formula, symmetry, system, method, remark, result, observed
yttrium gallium sulfide (Y6Ga2S3), #12, -, r²SCAN, -, Y 4d partial density of states at the Fermi level per eV per Y atom 0.70; Ga 4s partial density of states at the Fermi level per eV per Ga atom 0.002; Ga 4p partial density of states at the Fermi level per eV per Ga atom 0.52; S 3p partial density of states at the Fermi level per eV per S atom 0.048, -
lanthanum bismuth indium selenide (LaBiIn2Se4), #10, -, r2SCAN+rVV10, -, ratio of bulk to shear moduli (K/G) 2.02; longitudinal speed of sound 3.24 km/s; shear-wave speed cs 1.77 km/s; Debye velocity 1.97 km/s; Debye temperature θD 189 K; minimum lattice contribution to the thermal conductivity 0.39 W m-1 K-1, -
Y-Co-Zn compound Y4CoZn, #15, -, r²SCAN, -, average Bader charge of Y 1.13 e; average Bader charge of Co -2.33 e; average Bader charge of Zn -2.20 e, -
alpha-aluminum oxide, #167, pair made of a Hf-for-Al substitution and a Mg-for-Al substitution, HSE, -, "Eb (Fermi level at the valence band maximum, > 0 is attractive) -0.03 eV; Eb (Fermi level in the middle of the gap, > 0 is attractive) 0.57 eV; Eb (neutral defects, > 0 is attractive) 6.66 eV", -
TiPd6Cu2, C2/m, -, r²SCAN, -, DOS(EF) 0.37 per eV per atom, -
Sc3Zr2Si3, P63/mcm, -, r²SCAN, -, Zr quadrupolar coupling constant CQ (absolute value) 9.39 MHz; highest nuclear quadrupole resonance frequency of zirconium 2.82 MHz; principal component of the electric field gradient at the silicon site 3.18 ×10²¹ V/m²; ηQ(Si) 0.62, -
Sr-Au-In compound Sr2Au7In2, #12, -, r²SCAN, -, (ρλ)_max (worst transport axis) 24.6 ×10⁻¹⁶ Ω m², -
sodium plutonium chloride (Na2PuCl5), #63, -, r2SCAN+rVV10, -, shortest Pu–Cl distance 2.64 angstrom; shortest Na–Cl distance 2.72 angstrom, -
Sr2GeN2, P42/mbc, -, HSE, -, computed band gap 0.3 eV, -
Ni-Bi compound NiBi2, #12, uniaxially strained by +2.4% along [001], PET-OMat-S (machine-learned potential), -, lowest zone-center optical phonon frequency (negative if imaginary) 52.12 cm-1, -
CsNaH2I4, I422, -, HSE, -, computed Eg (direct) 3.888 eV; hole effective mass (harmonic mean over directions) 0.856 mₑ, -
Ga4N3P, -, "(11-20) film, ~8 Å thick, indexed on the ordered crystal's axes", r²SCAN, -, ionisation energy 5.0 eV, -
F2O6P2Zr, #164, -, r2SCAN and r2SCAN+rVV10, -, electronic dielectric constant 2.72; ionic part of the relative permittivity 4.53; n 1.65; birefringence 0.144; below-gap reflectance 0.060; clamped-ion polarisability 12.8 Å³ per formula unit, -
Sc6Zn2Al, Immm, -, r²SCAN, -, optical reflectivity R at 450 nm 50 %; optical reflectivity R at 550 nm 56 %; optical reflectivity R at 633 nm 56 %; optical reflectivity R at 650 nm 58 %, -
Sc-Ru-Pd-Sn compound Sc3Ru2PdSn3, #189, -, r²SCAN, -, principal component of the electric field gradient at the scandium site 2.55 ×10²¹ V/m²; ηQ(Sc) 0.12; Sc quadrupolar coupling constant CQ (absolute value) 13.6 MHz; highest nuclear quadrupole resonance frequency of scandium 2.90 MHz; principal component of the electric field gradient at the ruthenium site 10.7 ×10²¹ V/m²; ηQ(Ru) 0.00, -
Ti4WGa3, I4/mmm, -, r²SCAN, -, average Bader charge of Ti 1.12 e; average Bader charge of W -1.42 e; average Bader charge of Ga -1.03 e, -
ScMnGa, Imma, -, r²SCAN, -, average Bader volume of Sc 12.5 Å³; average Bader volume of Mn 17.8 Å³; average Bader volume of Ga 21.2 Å³, -
C10H12N8S2Zn, #15, -, HSE, -, computed minimum direct energy gap 5.15 eV; computed band gap including spin-orbit coupling 5.15 eV, -
GaAlPSb, I212121, -, MACE-MPA-0 (machine-learned potential), -, cell volume per atom 25 A^3/atom, -
AuGaTe2, I-42d, -, r2SCAN+rVV10, -, total magnetic moment per atom 0.0 μB per atom, -
AgCd2InS2Se2, #42, -, GGA-PBEsol, -, cell volume per atom 26 A^3/atom, -
vanadium chromium boride (VCrB), #46, -, HSE, doubtful: the cell and its end members may not have kept one structure, mixing enthalpy with respect to I4/mcm Cr2B and I4/mcm V2B -23.25 meV/atom, -
TaPd, P4/nmm, -, r²SCAN, -, incompressibility 221 GPa, -
tantala (Ta2O5), #12, external pressure of 9 GPa, GGA-PBEsol, -, cell volume per atom 13 A^3/atom, Ta2O5 (Pmmm) at ambient pressure: volume 12.73 Å³/atom (diffraction)
La6NbNi, Imma, -, r²SCAN, -, heat of formation 0.0 eV per atom, -
ordered Cd0.5Zn0.5Te, #122, "(110) face, outermost layer Te, subsurface CdZn", r2SCAN+rVV10, -, E_surf 0.4 J/m², -
cesium scandium vanadium oxide (CsScV2O7), #5, -, r²SCAN, -, cell volume per atom 19 A^3/atom, -
In2SSeTe, #9, -, r²SCAN, -, static relative permittivity 8, -
La4NiGe2, P21/m, -, r²SCAN, -, "Drude plasma energy ħΩ_p 1.44 eV; RMS Fermi velocity 2.21 ×10⁵ m/s; ρλ 56.7 ×10⁻¹⁶ Ω m²; ωp,min 1.12 eV; largest principal value of ωp 1.57 eV; best-axis ρλ 47.4 ×10⁻¹⁶ Ω m²", -
As2La6Sb3Se, #12, -, r2SCAN+rVV10, -, (ρλ)_max (worst transport axis) 50.6 ×10⁻¹⁶ Ω m², -
Rh-Mn compound RhMn, #221, at the lattice parameters of RhGa, r²SCAN, -, computed band gap 0.0 eV, -
At4CsRb2Tl, #166, (01-18) face, r2SCAN+rVV10, -, surface ionisation energy 5.0 eV, -